At the MACE-MPA-0 (machine-learned potential) level, SrNi<sub>2</sub>Si<sub>2</sub> (I4/mmm, no. 139) (-3.6% biaxial strain in the (001) plane) (remark: without LO-TO splitting) shows a highest zone-center phonon of 301 cm-1. According to r2SCAN+D3(BJ), C15H7Cl2N4O2 (P21/c) (remark: without LO-TO splitting) has a highest zone-center phonon of 3251 cm-1. At the DFT-LDA level, P<sub>2</sub>Se (P2<sub>1</sub>/m, no. 11) (+1.5% biaxial strain in the (001) plane) (remark: without LO-TO splitting) shows a highest zone-center phonon of 445 cm-1. According to PET-OMat-S (machine-learned potential), Mg<sub>5</sub>HgS<sub>2</sub>Te<sub>4</sub> (P3m1, no. 156) (remark: without LO-TO splitting) has a highest zone-center phonon of 355 cm-1. At the Stillinger-Weber (force field) level, Hg4SSeTe2 (I-42m) (remark: without LO-TO splitting) shows a highest zone-center phonon of 324 cm-1. According to HSE06 hybrid DFT, Pd<sub>2</sub>Cu<sub>2</sub>Zn (I4/mmm, no. 139) (remark: without LO-TO splitting) has a highest zone-center phonon of 210 cm-1. According to r2SCAN meta-GGA, TaMo<sub>2</sub>SiC<sub>4</sub> (P3m1, no. 156) (remark: without LO-TO splitting) has a highest zone-center phonon of 732 cm-1. According to r2SCAN meta-GGA, Ba2ZnWO6 (Fm-3m) (+3.6% biaxial strain in the (110) plane) (remark: without LO-TO splitting) has a highest zone-center phonon of 779 cm-1. Experimentally, unstrained Ba2ZnWO6 (Fm-3m) has a highest zone-centre phonon of 822 cm⁻¹ (powder, Raman). At the r2SCAN meta-GGA level, MgHg2SSe2 (Cmc21) (remark: without LO-TO splitting) shows a highest zone-center phonon of 351 cm-1. According to DFT (PBEsol), ZrTi<sub>3</sub>N<sub>2</sub> (Imma, no. 74) (at 2 GPa) (remark: without LO-TO splitting) has a highest zone-center phonon of 646 cm-1. At the MACE-MPA-0 (machine-learned potential) level, Eu<sub>2</sub>FeH<sub>6</sub> (Fm-3m, no. 225) (-0.5% biaxial strain in the (001) plane) (remark: without LO-TO splitting) shows a highest zone-center phonon of 1619 cm-1. At the DFT (PBEsol) level, Al<sub>5</sub>AsSb<sub>4</sub> (R3m, no. 160) (+0.75% shear strain between [0001] and [11-20]) (remark: without LO-TO splitting) shows a highest zone-center phonon of 353 cm-1. At the PET-OMat-S (machine-learned potential) level, TiTaNbN3 (P3m1) (remark: without LO-TO splitting) shows a highest zone-center phonon of 536 cm-1. At the r2SCAN+D3(BJ) level, C<sub>2</sub>H<sub>3</sub>N (P2<sub>1</sub>/c, no. 14) (at 6 GPa) (remark: without LO-TO splitting) shows a highest zone-center phonon of 3175 cm-1. Experiment gives C2H3N (P21/c) at ambient pressure a highest zone-centre phonon of 3000 cm⁻¹ (81 K, infrared transmission). According to r2SCAN meta-GGA, In<sub>4</sub>GaAs<sub>4</sub>Sb (I-4m2, no. 119) (+0.75% biaxial strain in the (001) plane) (remark: without LO-TO splitting) has a highest zone-center phonon of 236 cm-1. At the DFT (PBEsol) level, LuNbAl<sub>4</sub> (F-43m, no. 216) (remark: without LO-TO splitting) shows a highest zone-center phonon of 499 cm-1. According to r2SCAN meta-GGA, BaZn<sub>2</sub>P<sub>2</sub> (I4/mmm, no. 139) (remark: without LO-TO splitting) has a highest zone-center phonon of 307 cm-1. According to r2SCAN meta-GGA, Cu<sub>2</sub>HgSnSe<sub>2</sub>Te<sub>2</sub> (Fmm2, no. 42) (+1% uniaxial strain along [010]) (remark: without LO-TO splitting) has a highest zone-center phonon of 206 cm-1. At the DFT (PBEsol) level, V<sub>5</sub>W<sub>2</sub> (R-3m, no. 166) (remark: without LO-TO splitting) shows a highest zone-center phonon of 285 cm-1. At the PET-OMat-S (machine-learned potential) level, In<sub>3</sub>Ga (Pm-3m, no. 221) (remark: without LO-TO splitting) shows a highest zone-center phonon of 107 cm-1. According to MACE-MPA-0 (machine-learned potential), Al<sub>2</sub>NP (Pmm2, no. 25) (remark: without LO-TO splitting) has a highest zone-center phonon of 663 cm-1. At the r2SCAN meta-GGA level, ScFe (Pm-3m) (remark: without LO-TO splitting) shows a highest zone-center phonon of 213 cm-1. According to r2SCAN meta-GGA, CdPbTe<sub>2</sub> (R-3m, no. 166) (remark: without LO-TO splitting) has a highest zone-center phonon of 114 cm-1. At the r2SCAN meta-GGA level, Cs<sub>2</sub>TlVSe<sub>4</sub> (I-42m, no. 121) (at 1 GPa) (remark: without LO-TO splitting) shows a highest zone-center phonon of 385 cm-1. According to r2SCAN meta-GGA, TaPd<sub>5</sub>Cu<sub>2</sub> (I4/mmm, no. 139) (remark: without LO-TO splitting) has a highest zone-center phonon of 220 cm-1. According to PET-MAD-S 1.6 (machine-learned potential), La<sub>2</sub>Sc<sub>2</sub>Si<sub>2</sub>N (I4/mmm, no. 139) (remark: without LO-TO splitting) has a highest zone-center phonon of 413 cm-1. According to DFT (PBEsol), TaCo<sub>2</sub>Ni (P4/mmm, no. 123) (remark: without LO-TO splitting) has a highest zone-center phonon of 271 cm-1. At the PET-OMat-S (machine-learned potential) level, Ti<sub>4</sub>NbCo<sub>3</sub> (P4/mmm, no. 123) (remark: without LO-TO splitting) shows a highest zone-center phonon of 299 cm-1. According to PET-OMat-S (machine-learned potential), Ca2MnMoO6 (I4/m) (remark: without LO-TO splitting) has a highest zone-center phonon of 700 cm-1. At the r2SCAN meta-GGA level, cubic struvite analogue CsMgAsO<sub>4</sub>·6H<sub>2</sub>O (remark: has imaginary modes; without LO-TO splitting) shows a highest zone-center phonon of 3307 cm-1. According to DFT (PBEsol), BaCa<sub>2</sub>P<sub>2</sub> (P-3m1, no. 164) (-1.5% uniaxial strain along [11-20]) (remark: without LO-TO splitting) has a highest zone-center phonon of 251 cm-1. At the r2SCAN+D3(BJ)-ATM level, CaSn<sub>2</sub>O<sub>5</sub> (C2/c, no. 15) (remark: without LO-TO splitting) shows a highest zone-center phonon of 794 cm-1.